Simulation summary

Q: What does r2SCAN+U give for TlFeTc₂O₈ (P1̄, #2)?
A: The nearest-neighbour Tc–O distance is 1.72 Å, the nearest-neighbour Fe–O distance is 2.03 Å and the nearest-neighbour Tl–O distance is 2.86 Å.

Task: estimate the r2SCAN+rVV10 with HSE06 band edges result for TiAl (101) on top of Ca₃PN (100), coincidence cell 4 (remark: this method failed a lab check: a barrier's change between two metals on one substrate).
Answer: electron injection barrier 0.603 eV and hole injection barrier 1.02 eV

Q: What does rev-vdW-DF2 give for Ba₂IrO₄ (I4/mmm, #139) (biaxial ε∥ = -2%, (001) plane)?
A: The volume is 15 Å³ per atom.

Task: estimate the HSE result for Cs₃In₂Br₉ (P6₃/mmc, #194).
Answer: calculated minimum vertical gap between the valence and conduction bands 3.43 eV and calculated electronic band gap Eg with SOC included 3.37 eV

Q: What does r2SCAN+D3(BJ) give for GeO₂ (germanium(IV) oxide) (I4̄m2, #119)?
A: The lowest ω_opt(Γ) (< 0 if imaginary) is 13.74 cm-1, the mean electronic dielectric constant ε∞ is 2.521, the mean long-wavelength refractive index is 1.588 and the extraordinary minus ordinary refractive index is -0.004.
When GeO2 (P42/mnm) is measured, the electronic permittivity is 4.4 (along c). When GeO2 (hexagonal, P3121) is measured, the size of the birefringence is 0.04. When GeO2 (phase not stated) is measured, the refractive index is 2.016 (at 589 nm, 6-coordinate polymorph).

Task: estimate the GGA-PBEsol result for La_Y (next to 3 Ca, 12 Mg and 1 Y) in CaMg₈Y₃ (P3m1, #156) (1 of 9 replaced).
Answer: ΔE_sub -0.1 eV

Task: estimate the HSE06 + spin-orbit coupling result for electrons in Ag2TiTeO6 (R3).
Answer: Seebeck coefficient at 300 K and a carrier concentration of 1e+18 cm⁻³ -408 uV/K, Seebeck coefficient at 300 K and a carrier concentration of 1e+19 cm⁻³ -218 uV/K, Seebeck coefficient at 300 K and a carrier concentration of 1e+20 cm⁻³ -77 uV/K and Seebeck coefficient at 300 K and a carrier concentration of 1e+21 cm⁻³ -23 uV/K

Task: estimate the r2SCAN+U result for Mg₂MnWO₆ (R3, #146) (T = 600 K).
Answer: phonon frequency at 50% of cumulative κ_lat (grain size 100 nm) 73 cm-1 and phonon frequency at 90% of cumulative κ_lat (grain size 100 nm) 184 cm-1

Q: What does r²SCAN give for Ca₂AuGa₃ (Pmm2, #25)?
A: The G is 36.0 GPa, the modulus of elasticity in tension is 88.6 GPa, the Poisson's coefficient ν is 0.23, the crystal density is 6.15 g cm⁻³, the B is 47.0 GPa and the elastic anisotropy (universal index) is 1.5.

Q: What does HSE give for Cd₂P₃I (C2/c, #15)?
A: The calculated minimum vertical gap between the valence and conduction bands is 2.30 eV, the calculated electronic band gap Eg with SOC included is 1.78 eV and the calculated minimum direct band gap with spin-orbit coupling is 2.28 eV.
When it is measured, the band gap is 1.74 eV (powder). When Cd2P3I (Cc) is measured, the band gap is 1.83 eV.

Q: What does r²SCAN give for Co2Ni7 (P-31m)?
A: The interband imaginary permittivity ε″ at 3 eV is 12 and the interband imaginary permittivity ε″ at 5 eV is 3.8.

Task: estimate the DFT-LDA result for Mg₃HgSe₂Te₂ (R3m, #160).
Answer: effective mass of electrons 0.07 mₑ

Task: estimate the r²SCAN result for CaMg₉Al₃ (C2/m, #12).
Answer: G 27.1 GPa, modulus of elasticity in tension 67.8 GPa, Poisson's coefficient ν 0.25, crystal density 1.96 g cm⁻³, B 45.0 GPa and elastic anisotropy (universal index) 0.07

Task: estimate the r2SCAN+rVV10 shifted to the HSE06 gap result for Ho2SiAt2 (R-3m) (remark: 4f levels left out).
Answer: calculated onset energy in excess of the band gap Eg 0.50 eV, threshold energy for direct absorption of 10 per micrometer 0.92 eV and photovoltaic efficiency limit of a 0.5 μm film from direct optical transitions 6.2 %

Task: estimate the r2SCAN+rVV10 result for Cs2Ag2US4 (C2/m).
Answer: effective DOS Nv (T = 300 K) 1.2e+20 cm^-3, spacing between the uppermost valence band and the next one of like spin 0.33 eV and energy separation between the spin-up and spin-down valence-band maxima 0.81 eV

Q: What does r²SCAN give for LiVS₂ (lithium vanadium disulfide) (P6₃/mmc, #194)?
A: The bulk modulus B0 is 62 GPa.

Q: What does r2SCAN+U, at the ground state's structure give for Ca₂GaAl₃O₈ (Pm, #6)?
A: The estimated depth of the Ce³⁺ 5d level below the conduction band edge is 1.06 eV.

Task: estimate the r²SCAN result for the (105) face of TiTaMo (I4mm, #107).
Answer: surface energy per unit area 2.5 J/m^2

Q: What does r2SCAN, from the Fermi surface give for NaGa2As2 (R-3m)?
A: The average plasma frequency is 2.47 eV.

Q: What does HSE give for arsenic interstitial migration in ZrO₂ (zirconium(IV) oxide) (monoclinic, singly negative) (remark: this method missed its lab check)?
A: The diffusion barrier in the (1 0 0) plane is 1.57 eV.

Q: What does r2SCAN+rVV10 give for Ba₂Bi₂O₅ (011) covered by SrMg (100)?
A: The shortest interatomic distance across the interface is 1.90 Å and the interface dipole barrier is 1.57 eV.

Task: estimate the rev-vdW-DF2 result for TiSiC₂ (Pmm2, #25) (remark: doubtful).
Answer: mean Fermi speed 4.646 10⁵ m/s

Q: What does r²SCAN give for Sc₇Sn (Fm3̄m, #225)?
A: The density of states at the Fermi level is 0.71 per eV per atom.

Q: What does r²SCAN give for SrMnAl9 (P63/mmc)?
A: The EFG tensor eigenvalue Vzz for Sr is -1.87 ×10²¹ V/m², the electric field gradient asymmetry η at the strontium nucleus is 0.00, the Sr quadrupolar coupling constant CQ (absolute value) is 13.8 MHz, the highest-frequency Sr NQR line is 2.30 MHz, the EFG tensor eigenvalue Vzz for Mn is -2.48 ×10²¹ V/m² and the electric field gradient asymmetry η at the manganese nucleus is 0.00.